r2SCAN meta-GGA predicts that Mg2Ag5Au5 (#12) has a volume of 17.4 Å³/atom.
HSE06 hybrid DFT predicts that α-beryllium hydride has a volume of 7.8 Å³/atom. Experiment gives BeH2 (Ibam) a volume of 8.09 Å³/atom (diffraction).
r2SCAN+rVV10 gives ZrSnTe10 (#38) (at a pressure of 8 GPa) a volume of 28.1 Å³/atom.
r2SCAN meta-GGA gives W4Co2C (Fd-3m) a volume of 12.7 Å³/atom.
DFT (PBEsol) predicts that Ca2PtH4 (I4/mmm) has a volume of 11.7 Å³/atom.
r2SCAN+rVV10 predicts that InGaBr4 (#13) has a volume of 33.1 Å³/atom.
r2SCAN meta-GGA predicts that VTc6Ge (#123) (ISPIN = 1) has a volume of 14.1 Å³/atom.
HSE06+D3 gives CCl3F3Si (#12) (+0.8% [100] uniaxial strain) a volume of 22.1 Å³/atom. Experimentally, unstrained CCl3F3Si (C2/m) has a volume of 21.24 Å³/atom (diffraction).
DFT (PBEsol) gives bismuth oxytelluride (#139) (under biaxial strain of +1.6% in the (110) plane) a volume of 20.3 Å³/atom.
r2SCAN+rVV10 gives SrInN (#129) a volume of 20.5 Å³/atom.
DFT-LDA predicts that InGa2As2Sb (#8) has a volume of 26.2 Å³/atom.
r2SCAN+rVV10 gives LaAgSe2 (#113) a volume of 27.5 Å³/atom.
HSE06 hybrid DFT gives yttrium dicarbide (#65) (remark: doubtful: the cells may differ in a second way, such as a distortion that only some of them made, so their differences needn't come from the stated change) a volume of 10.8 Å³/atom. Measurements on YC2 (I4/mmm) find a volume of 13.95 Å³/atom (diffraction).
MS2 gives lime (calcium oxide) a volume of 13.7 Å³/atom. Measurements on it find a volume of 13.92 Å³/atom (298 K, diffraction).
r2SCAN+U predicts that GeVF5 (C2/c) has a volume of 14.1 Å³/atom.
r2SCAN meta-GGA predicts that CaSn2S3 (#139) has a volume of 24.2 Å³/atom.
r2SCAN meta-GGA predicts that ScMnPt6 (#123) has a volume of 15.4 Å³/atom.
HSE06 hybrid DFT predicts that SrCu2S2 (#164) has a volume of 18.9 Å³/atom.
r2SCAN+U predicts that Na3Dy4Cu24BeO32 (#146) has a volume of 10.6 Å³/atom.
r2SCAN meta-GGA predicts that MgZn3W4O16 (#3) has a volume of 10.9 Å³/atom.
rev-vdW-DF2 predicts that HfSn2S4Se2 (#12) has a volume of 23.9 Å³/atom.
r2SCAN meta-GGA gives Mn4CoAl5 (#123) a volume of 13.0 Å³/atom.
HSE06 hybrid DFT predicts that NiAgPd2In2 (#156) has a volume of 16.3 Å³/atom.
r2SCAN+rVV10 gives CaLa2GaN (P4/mmm) a volume of 24.7 Å³/atom.
r2SCAN+rVV10 predicts that Cs2PaPuS4 (P2/m) has a volume of 29.5 Å³/atom.
r2SCAN meta-GGA predicts that Li2CdGeS2Te2 (#42) has a volume of 25.8 Å³/atom.
DFT-LDA predicts that Sn7Ge3PbSi (#156) has a volume of 29.2 Å³/atom.
mBEEF predicts that NbSiC (#129) has a volume of 11.7 Å³/atom.
DFT (PBEsol) gives Zr4HfTaMo2C8 (#12) (under biaxial strain of +2% in the (001) plane) a volume of 12.0 Å³/atom.
DFT (PBEsol) predicts that La4Ti3O12 (R-3) (+1.2% biaxial strain in the (11-20) plane) has a volume of 12.2 Å³/atom. In the lab, unstrained La4Ti3O12 (R-3) shows a volume of 12.33 Å³/atom (diffraction).
r2SCAN meta-GGA gives Zr2Pt3Al (#166) a volume of 17.1 Å³/atom.
r2SCAN meta-GGA predicts that Li2O (P42/mnm) (+2% biaxial strain in the (001) plane) has a volume of 9.7 Å³/atom. Measurements on unstrained Li2O (Fm-3m) find a volume of 8.18 Å³/atom (diffraction).